Calculated properties

Mg$_2$Ag$_5$Cu (Pbam, #55), Zn incorporated on the Mg sublattice, 1 in 8 by DFT (r2SCAN) → lattice constant a 5.744 Å, lattice constant b 11.33 Å, lattice constant c 4.080 Å, mean distance from the doped site to its 12 nearest neighbours 2.838 Å, change in volume per atom -0.780 %
alabandite (manganese sulfide) by B3LYP → lattice constant a 5.274 Å; vs experimental value: a = 5.226 Å (α, NaCl type)
Cs3MnH5 (I4/mcm), K substituting for Cs (8-fold site), 1 in 12 by hybrid DFT (HSE06) → lattice constant a 8.323 Å, lattice constant c 12.60 Å, mean distance from the doped site to its 8 nearest neighbours 3.075 Å, change in volume per atom -2.044 %
DyCuGe (P6$_3$mc, #186) by PBE0 → lattice constant a 4.256 Å, lattice constant c 7.199 Å; vs experimental value: a = 4.231, c = 7.179 Å (polycrystal, 300 K, powder XRD)
Fe$_4$Ni (I4/m, #87) by DFT (PBEsol) → lattice constant a 6.259 Å, lattice constant c 2.835 Å, density 8.435 g/cm³, mean distance to the nearest neighbour 2.428 Å
rock-salt magnesium selenide, Sb incorporated on the Mg sublattice, 1 in 27 by DFT (r2SCAN) → lattice constant a 5.503 Å, mean distance from the doped site to its 6 nearest neighbours 2.864 Å, change in volume per atom 1.641 %
MgCdTe2 (Pmn21) by DFT (r2SCAN) → lattice constant a 4.609 Å, lattice constant b 7.957 Å, lattice constant c 7.533 Å, density 4.712 g/cm³, mean distance to the nearest neighbour 2.808 Å, mean distance from Cd to its 4 nearest neighbours 2.840 Å
Au7AgCuSn3 (Imm2), +1.2% uniaxial strain along [010] by DFT (r2SCAN) → lattice constant a 4.194 Å, lattice constant b 4.287 Å, lattice constant c 24.71 Å, density 14.25 g/cm³, mean distance to the nearest neighbour 2.909 Å, shortest distance from Cu to its first shell of neighbours 2.818 Å